We ran r²SCAN+rVV10 on TmOI in P4/nmm and found that its phonon contribution to the entropy (T = 50 K) is 15.6 J/(mol K), its phonon contribution to the entropy (T = 100 K) is 39.6 J/(mol K), its phonon contribution to the entropy (T = 200 K) is 74.7 J/(mol K), its phonon contribution to the entropy (T = 298 K) is 99.3 J/(mol K), its phonon contribution to the entropy (T = 600 K) is 147.6 J/(mol K) and its phonon contribution to the entropy (T = 1000 K) is 185.1 J/(mol K). We ran r2SCAN on CaO7P2Pd in Imma, orthorhombic and found that its phonon contribution to the entropy (T = 50 K) is 13 J/(mol K), its phonon contribution to the entropy (T = 100 K) is 47 J/(mol K), its phonon contribution to the entropy (T = 200 K) is 121 J/(mol K), its phonon contribution to the entropy (T = 298 K) is 185 J/(mol K), its phonon contribution to the entropy (T = 600 K) is 332 J/(mol K) and its phonon contribution to the entropy (T = 1000 K) is 460 J/(mol K). When Ru2AlGa in P4/mmm is calculated with PBEsol, the average linear CTE at 300 K is 8.835 ppm/°C, the overall Grueneisen parameter (T = 300 K) is 2.049, the Cp at 300 K is 94.92 J/(mol K) and the entropy at 298.15 K is 114.04 J/(mol K). We ran PBEsol+DMFT on Hf3Ta3VZr2 in R3, rhombohedral and found that its γ is 28.764 mJ/(mol K²). When a film, in (100) orientation, of Ir8Rh (t_film ≈ 8 Å, surface ∥ parent {110}_cubic, outermost Ir → Co) is calculated with PBEsol+DMFT, the γ is 91.35 mJ/(mol K²). When SrRh(BO3)2 in R-3 is calculated with r2SCAN, the convex hull distance ΔE_hull is 88 meV per atom, the atomisation energy per atom is 5.91 eV atom⁻¹, the density of states at the Fermi level is 0.33 per eV per atom, the unenhanced Sommerfeld coefficient γ is 7.8 mJ/(mol K²) and the density is 4.50 g/cm^3. When SbTi in P213, cubic is calculated with r2SCAN, the convex hull distance ΔE_hull is 34 meV per atom, the atomisation energy per atom is 4.15 eV atom⁻¹, the density of states at the Fermi level is 0.53 per eV per atom, the unenhanced Sommerfeld coefficient γ is 2.50 mJ/(mol K²), the density is 7.18 g/cm^3 and the E_form (SOC) is -0.531 eV atom⁻¹. In the lab, SbTi (P63/mmc) shows a formation enthalpy of -127 kJ/mol (at 298 K, by direct synthesis calorimetry). When Ir2Pt4V5 in Pbam, orthorhombic is calculated with r2SCAN, the convex hull distance ΔE_hull is 54 meV per atom, the atomisation energy per atom is 6.08 eV atom⁻¹, the density of states at the Fermi level is 0.65 per eV per atom, the unenhanced Sommerfeld coefficient γ is 16.8 mJ/(mol K²), the density is 14.93 g/cm^3 and the E_form (SOC) is -0.589 eV atom⁻¹. When P2Pd3S8 in P-3m1, trigonal is calculated with r²SCAN+rVV10, the heat capacity Cv at 50 K is 70 J/(mol K), the heat capacity Cv at 100 K is 147 J/(mol K), the heat capacity Cv at 200 K is 238 J/(mol K), the heat capacity Cv at 298 K is 277 J/(mol K), the heat capacity Cv at 600 K is 311 J/(mol K) and the heat capacity Cv at 1000 K is 318 J/(mol K). When NiS4Zr2 in Cm, monoclinic is calculated with r2SCAN, the heat capacity Cv at 50 K is 29.4 J/(mol K), the heat capacity Cv at 100 K is 82.6 J/(mol K), the heat capacity Cv at 200 K is 138.6 J/(mol K), the heat capacity Cv at 298 K is 156.1 J/(mol K), the heat capacity Cv at 600 K is 169.4 J/(mol K) and the heat capacity Cv at 1000 K is 172.9 J/(mol K). We ran r2SCAN on a-Zr67Nb11B22 (at.%) (remark: a learned potential made the glass) and found that its density of states at the Fermi level is 0.85 per eV per atom and its γ_band is 2.4 ×10⁻⁴ k_B/K per atom. When TiRhNi2 in I4/mmm is calculated with PBEsol+DMFT, the γ is 29.392 mJ/(mol K²). When ordered BaVNiAs0.5P1.5 in C2, monoclinic is calculated with PBEsol+DMFT, the γ is 31.425 mJ/(mol K²). We ran r²SCAN, harmonic on In2O9Te3 in P63/m, hexagonal and found that its high-to-low edge ratio of the lowest-lying vibrational band gap at the r2SCAN level (1 if no gap opens) is 1.18, its phonon zero-point energy computed with the r2SCAN functional is 62.3 meV per atom and its r2SCAN vibrational entropy at 298 K is 339 J/(mol K). When Au3C3Ta2Ti4 in C2/c, monoclinic is calculated with r2SCAN, the convex hull distance ΔE_hull is 51 meV per atom, the atomisation energy per atom is 6.33 eV atom⁻¹, the density of states at the Fermi level is 0.42 per eV per atom, the unenhanced Sommerfeld coefficient γ is 11.9 mJ/(mol K²), the density is 11.55 g/cm^3 and the E_form (SOC) is -0.697 eV atom⁻¹. We ran a learned potential, harmonic, on a structure that the potential relaxed and DFT didn't on AgCaSi2 in Cmcm, orthorhombic and found that its MLIP ratio of the top to the bottom of the first phonon gap (1 if gapless) is 1.11, its zero-point energy from a machine-learned potential is 36.5 meV per atom and its vibrational contribution to the entropy at T = 298 K (ML potential) is 124.0 J/(mol K). When Cl2Co2O5Sr3 in Imm2, orthorhombic is calculated with r²SCAN+U, the phonon contribution to the entropy (T = 50 K) is 25 J/(mol K), the phonon contribution to the entropy (T = 100 K) is 94 J/(mol K), the phonon contribution to the entropy (T = 200 K) is 223 J/(mol K), the phonon contribution to the entropy (T = 298 K) is 320 J/(mol K), the phonon contribution to the entropy (T = 600 K) is 514 J/(mol K) and the phonon contribution to the entropy (T = 1000 K) is 662 J/(mol K). When MoPd7 in I4/mmm is calculated with r2SCAN, the convex hull distance ΔE_hull is 35 meV per atom, the atomisation energy per atom is 4.35 eV atom⁻¹, the density of states at the Fermi level is 0.78 per eV per atom, the unenhanced Sommerfeld coefficient γ is 14.72 mJ/(mol K²) and the density is 11.71 g/cm^3. We ran PBEsol+DMFT on Mg2Ni in C2/m, monoclinic and found that its γ is 3.792 mJ/(mol K²). We ran r²SCAN+rVV10, harmonic, at constant volume on Li2CN2 in I4/mmm and found that its molar heat capacity at constant volume at 298 K (harmonic, r²SCAN) is 79.5 J/(mol K). When AuTi3 in P4/mmm, tetragonal is calculated with PBEsol+DMFT, the γ is 14.068 mJ/(mol K²). We ran r2SCAN on Mg3RhSr in P21/m, monoclinic and found that its convex hull distance ΔE_hull is 84 meV per atom, its atomisation energy per atom is 2.68 eV atom⁻¹, its density of states at the Fermi level is 0.52 per eV per atom, its unenhanced Sommerfeld coefficient γ is 6.10 mJ/(mol K²) and its density is 3.58 g/cm^3. When Au5Ba2Ga4 in Fmmm, orthorhombic is calculated with r2SCAN, the convex hull distance ΔE_hull is 64 meV per atom, the atomisation energy per atom is 3.50 eV atom⁻¹, the density of states at the Fermi level is 0.43 per eV per atom, the unenhanced Sommerfeld coefficient γ is 11.1 mJ/(mol K²), the density is 9.98 g/cm^3 and the E_form (SOC) is -0.553 eV atom⁻¹. When LiNi2 in Pnma, orthorhombic (lattice fixed to that of MgNi2) is calculated with PBEsol+DMFT, the γ is 49.80 mJ/(mol K²). We ran r2SCAN on Rh3VZn2 in Cmmm, orthorhombic and found that its convex hull distance ΔE_hull is 0.0 meV per atom, its atomisation energy per atom is 4.52 eV atom⁻¹, its density of states at the Fermi level is 0.39 per eV per atom, its unenhanced Sommerfeld coefficient γ is 5.52 mJ/(mol K²) and its density is 10.16 g/cm^3. When F6RbSb in R-3, rhombohedral is calculated with r2SCAN, the heat capacity Cv at 50 K is 59.2 J/(mol K), the heat capacity Cv at 100 K is 99.2 J/(mol K), the heat capacity Cv at 200 K is 143.2 J/(mol K), the heat capacity Cv at 298 K is 165.6 J/(mol K), the heat capacity Cv at 600 K is 188.8 J/(mol K) and the heat capacity Cv at 1000 K is 195.2 J/(mol K). When MgRh2IrB in P4/mmm is calculated with r2SCAN, the convex hull distance ΔE_hull is 76 meV per atom, the atomisation energy per atom is 5.57 eV atom⁻¹, the density of states at the Fermi level is 0.49 per eV per atom, the unenhanced Sommerfeld coefficient γ is 5.85 mJ/(mol K²), the density is 10.62 g/cm^3 and the E_form (SOC) is -0.381 eV atom⁻¹. When CaIn2Ni2(001) in C2/m, monoclinic (9.7 Å thick) is calculated with PBEsol+DMFT, the γ is 9.250 mJ/(mol K²). We ran r²SCAN+rVV10 on Se4SrY3 in Cmmm, orthorhombic and found that its convex hull distance ΔE_hull is 31 meV per atom, its atomisation energy per atom is 5.32 eV atom⁻¹, its density of states at the Fermi level is 0.43 per eV per atom, its unenhanced Sommerfeld coefficient γ is 8.16 mJ/(mol K²) and its density is 5.58 g/cm^3. When MnNd4OSe6 in P63mc, hexagonal is calculated with r2SCAN, the phonon contribution to the entropy (T = 50 K) is 70 J/(mol K), the phonon contribution to the entropy (T = 100 K) is 186 J/(mol K), the phonon contribution to the entropy (T = 200 K) is 355 J/(mol K), the phonon contribution to the entropy (T = 298 K) is 467 J/(mol K), the phonon contribution to the entropy (T = 600 K) is 670 J/(mol K) and the phonon contribution to the entropy (T = 1000 K) is 822 J/(mol K). We ran r2SCAN on Ir2YZn4 in P42/mnm, tetragonal and found that its convex hull distance ΔE_hull is 66 meV per atom, its atomisation energy per atom is 3.91 eV atom⁻¹, its density of states at the Fermi level is 0.44 per eV per atom, its unenhanced Sommerfeld coefficient γ is 7.21 mJ/(mol K²), its density is 10.6 g/cm^3 and its E_form (SOC) is -0.430 eV atom⁻¹. We ran r²SCAN+rVV10 on AsBO3 in P21/c, monoclinic and found that its heat capacity Cv at 50 K is 14.5 J/(mol K), its heat capacity Cv at 100 K is 33.5 J/(mol K), its heat capacity Cv at 200 K is 60.5 J/(mol K), its heat capacity Cv at 298 K is 78.0 J/(mol K), its heat capacity Cv at 600 K is 105.0 J/(mol K) and its heat capacity Cv at 1000 K is 116.5 J/(mol K).